First-principles data

| Formula | Space group | System | Theory | Remark | εs | experiment |
|---|---|---|---|---|---|---|
| 1:2 ordered perovskite barium nickel niobate | - | - | r2SCAN+U and HSE06 | - | 34.2 | static permittivity = 31.2 (polycrystal, microwave permittivity) |
| fluorite cadmium difluoride | - | - | BLYP | - | 10.3 | static permittivity = 8.33 (300 K, at 0.1-10 MHz) |
| rhombohedral Cd2YSbO6 | R3, #146 | on the lattice of Cd2YBiO6 | DFT (PBEsol) | - | 18.7 | - |
| orthorhombic InAl3Sb4 | Pmm2, #25 | +1.6% uniaxial strain along [100] | DFT (PBEsol) | doubtful | 14.8 | - |